Computed values

trigonal DyFeTeO$_6$ (space group P$\bar{3}$1c) by r²SCAN+U (remark: 4f levels left out) → distance to the convex hull 2 meV per atom, density 6.56 g/cc, total magnetic moment μ$_{tot}$ excluding 4f electrons 0.00 μB per formula unit, ΔH$_f$ (incl. SOC) -2.198 eV/atom
bixbyite diindium trioxide (space group Ia$\bar{3}$), tin replacing indium complexed with a vacant indium site by HSE06 hybrid DFT (remark: the host may rearrange around Sn_In–v_In(+2); v_In(+2) can rearrange into a lower defect; the host may rearrange around v_In(+2)) → pair binding energy (energy cost of separating the pair) for Fermi level at the host's own trapped hole's level -0.27 eV
orthorhombic Ga$_2$O$_3$ (gallium sesquioxide) (space group Pnma), [100] axis strained uniaxially by +1.5% by PET-OMat-S+D3(BJ) (machine-learned potential) → volume per atom 11.9 Å3/atom [measured: unstrained Ga2O3 (C2/m): volume = 10.44 Å³/atom (273 K, diffraction)]
tetragonal SrCe$_2$PN$_5$ (space group I4/mcm) by r2SCAN meta-GGA → m$_h$ (∥ ab) 0.65 m0, hole effective mass along the c axis 0.53 m0
cubic TaNbMo$_2$ (space group F$\bar{4}$3m) by r2SCAN meta-GGA → interband contribution to ε$_2$ at 3 eV 22, interband contribution to ε$_2$ at 5 eV 21
orthorhombic ZrFeP (space group Pnma) by r2SCAN meta-GGA → electric field gradient V$_{zz}$ at Zr -1.83 ×10²¹ V/m², η$_Q$(Zr) 0.33, magnitude of C$_Q$(Zr) 7.80 MHz, highest Zr NQR frequency 2.29 MHz, electric field gradient V$_{zz}$ at Fe -0.57 ×10²¹ V/m², η$_Q$(Fe) 0.78
triclinic C$_{15}$H$_{14}$O$_2$ (space group P$\bar{1}$) by r²SCAN+rVV10 → distance to the convex hull 152 meV per atom, E$_{coh}$ per atom 5.13 eV/atom, density 1.37 g/cc
triclinic RbSbBrF$_3$ (space group P$\bar{1}$), (010) surface plane, F termination above Sb, from the bulk band edges by HSE06 hybrid DFT → surface electron affinity χ 1.79 eV
monoclinic LiCr$_3$O$_8$ (space group C2/m) by r²SCAN+U → magnetic moment per atom 0.00 μB per atom
rhombohedral NbSeS (space group R3m) by r²SCAN+rVV10 → density-of-states mass of conduction electrons 7.2 m0, conduction-band effective DOS at 300 K 4.9e+20 cm⁻³, energy separation to the next conduction band of the same spin 0.10 eV, hole mass 3.1 m0, valence band DOS mass 7.7 m0, effective DOS N$_v$ (T = 300 K) 5.3e+20 cm⁻³
Ti4AuGeN2 (space group P-6m2) by r2SCAN meta-GGA → ħω_p 3.52 eV, RMS Fermi velocity 3.88 ×10⁵ m/s, ρ$_0$ × λ 16.8 ×10⁻¹⁶ Ω m², minimum plasma frequency 1.93 eV, largest principal value of ω$_p$ 4.08 eV, ρλ product along the best axis 12.6 ×10⁻¹⁶ Ω m²
CaPd5 (space group P6/mmm), (10-11) surface, ending in CaPd2 over Pd and, on the other side, ending in Pd over Pd and Pd by r2SCAN meta-GGA → average surface energy 1.48 J/m2, azimuthally averaged mean surface stress (tensile > 0) 1.3 N/m